Formula  Space group  Case  Theory  Remark  Result  experiment
Mn4Nb2O9  P-3c1  -  PBE+D3  D3 may have made this false  a-axis length 5.293 angstrom; lattice parameter c 14.319 angstrom  a = 5.327, c = 14.308 Å (powder, 295 K, X-ray diffraction)
triclinic InAlSe₂  P-1  -  PBEsol  -  a-axis length 6.142 angstrom; lattice parameter b 6.292 angstrom; lattice parameter c 6.855 angstrom; theoretical density 4.813 g cm⁻³; ⟨d_NN⟩ 2.563 angstrom; avg. distance from Al to its 4 NNs 2.411 angstrom  -
Co4Au5  I4/mmm  no spin  PBEsol  -  a-axis length 8.572 angstrom; lattice parameter c 3.436 angstrom; theoretical density 16.05 g cm⁻³; ⟨d_NN⟩ 2.542 angstrom  -
B1 CsF  -  -  revTPSS  -  a-axis length 6.064 angstrom  a = 6.01 Å (rock-salt, 298 K)
monoclinic RbAuI₃  C2/m  -  r2SCAN  -  a-axis length 13.516 angstrom; lattice parameter b 7.999 angstrom; lattice parameter c 8.834 angstrom; unit-cell angle β 118.03 degrees  a = 13.447, b = 7.873, c = 8.767 Å (single crystal, 200 K, single-crystal X-ray diffraction, on the paper's own axes)
PtPdNiGa  Pmmm  -  r2SCAN  -  a-axis length 3.595 angstrom; lattice parameter b 3.887 angstrom; lattice parameter c 3.913 angstrom; theoretical density 13.06 g cm⁻³; ⟨d_NN⟩ 2.647 angstrom  -
monoclinic Ti₃Se₄  C2/m  +1.5% uniaxial strain along [001]  PBEsol  -  a-axis length 13.32 angstrom; lattice parameter b 3.466 angstrom; lattice parameter c 6.478 angstrom; theoretical density 5.793 g cm⁻³; ⟨d_NN⟩ 2.540 angstrom; shortest Ti–X distance (X in the first shell) 2.516 angstrom  -
GdMnO3  Pnma  -  AM05  -  a-axis length 5.624 angstrom; lattice parameter b 7.546 angstrom; lattice parameter c 5.276 angstrom  a = 5.866, b = 7.431, c = 5.318 Å (diffraction, on the paper's own axes)
tetragonal Ti₆CN₂  P4₂/mnm  P substituting for N, 1 in 8  r2SCAN  -  a-axis length 5.007 angstrom; lattice parameter c 9.311 angstrom; average bond length at the dopant site (6 nearest neighbors) 2.289 angstrom; volumetric strain based on volume per atom 3.435 %  -
Pb6S5Te  P-3m1  -  r2SCAN  -  a-axis length 4.290 angstrom; lattice parameter c 21.01 angstrom  -
Mn5Si3-type Zr₅Si₃  -  -  PBE  -  a-axis length 8.000 angstrom; lattice parameter c 5.577 angstrom  a = 7.89, c = 5.56 Å (D8_8)
TeSO4  Cc  N substituting for O (site 2 of 4), 1 in 16  HSE06  -  a-axis length 7.840 angstrom; lattice parameter b 12.57 angstrom; lattice parameter c 4.481 angstrom; average distance from the dopant site to its nearest neighbor 1.542 angstrom; volumetric strain based on volume per atom 2.233 %  -